{"compound": "vacancy-ordered double perovskite cesium hexaiodostannate(IV)", "method": "optB86b-vdW", "formation enthalpy [eV per atom]": -0.96}
{"compound": "CsLi2AgPo2", "space_group": "C2/m", "method": "r2SCAN+rVV10", "formation enthalpy [eV per atom]": -0.80}
{"compound": "15R-zinc(II) sulfide", "space_group": "R3m, rhombohedral", "measured": "ZnS (F-43m): formation enthalpy -205.98 kJ/mol, or -1.0674 eV/atom (298 K, more stable of two crystalline forms)", "method": "r2SCAN meta-GGA", "formation enthalpy [eV per atom]": -0.98}
{"compound": "magnesium phosphate hydroxide (Mg2(PO4)(OH))", "space_group": "Pnma, orthorhombic", "method": "r2SCAN meta-GGA", "formation enthalpy [eV per atom]": -2.59}
{"compound": "thallous fluoride (TlF)", "space_group": "P4/nmm, tetragonal", "measured": "TlF (Pbcm): formation enthalpy -324.7 kJ/mol (298 K)", "method": "vdW-DF-cx", "formation enthalpy [eV per atom]": -1.71}
{"compound": "thorium titanate (ThTi2O6)", "space_group": "C2/m, monoclinic", "measured": "formation enthalpy -3097 kJ/mol (298 K, oxide melt drop solution calorimetry)", "method": "r2SCAN+rVV10", "formation enthalpy [eV per atom]": -3.66}
{"compound": "Ru5Si3", "space_group": "Pbam", "method": "r2SCAN meta-GGA", "formation enthalpy [eV per atom]": -0.46}
{"compound": "delafossite silver iron oxide", "space_group": "R-3m, rhombohedral", "method": "r2SCAN meta-GGA", "formation enthalpy [eV per atom]": -1.12}
{"compound": "HoNbC2", "space_group": "Fd-3m, cubic", "method": "r2SCAN meta-GGA", "formation enthalpy [eV per atom]": -0.60}
{"compound": "Y2Ni2Sn", "space_group": "Immm", "method": "r2SCAN meta-GGA", "formation enthalpy [eV per atom]": -0.58}
{"compound": "CsBi2", "space_group": "P63/mmc", "method": "DFT (PBE)", "formation enthalpy [eV per atom]": -0.28}
{"compound": "MoSb4", "space_group": "P4/mcc", "method": "r2SCAN+rVV10", "formation enthalpy [eV per atom]": 0.10}
{"compound": "HfPtSi2", "space_group": "Pmn2_1, orthorhombic", "method": "PET-OMat-S (machine-learned potential)", "formation enthalpy [eV per atom]": -0.62}
{"compound": "γ-palladium dichloride", "measured": "PdCl2 (phase not stated): formation enthalpy -172 kJ/mol", "method": "r2SCAN+rVV10", "formation enthalpy [eV per atom]": -0.71}
{"compound": "Cs2Zn3TeS3", "space_group": "Cc, monoclinic", "method": "r2SCAN+rVV10", "formation enthalpy [eV per atom]": -1.08}
{"compound": "Sc5B6", "space_group": "R-3m, rhombohedral", "method": "r2SCAN meta-GGA", "formation enthalpy [eV per atom]": -0.72}